- Cd₂MgS₂Te [P3m1, #156], (112̄0) face, 6.4 Å thick layer: HISS+SOC computed Eg^dir 2.775 eV
- AsBGaN [P6̄m2, #187]: LDA (VWN) (remark: doubtful: the gap is so narrow that the bands may be crossed or inverted) computed Eg^dir 0.293 eV
- Cu2SiS3 [Cmc21], (100) surface, 10.8 Å film: LDA computed Eg^dir 1.753 eV [measured: bulk Cu2SiS3 (Cc): band gap 2.56 eV (powder)]
- Ga4TeSe3 [P63mc], +1.5% uniaxial strain along [1-100], other dimensions held: HSE06@PBE computed Eg^dir 0.929 eV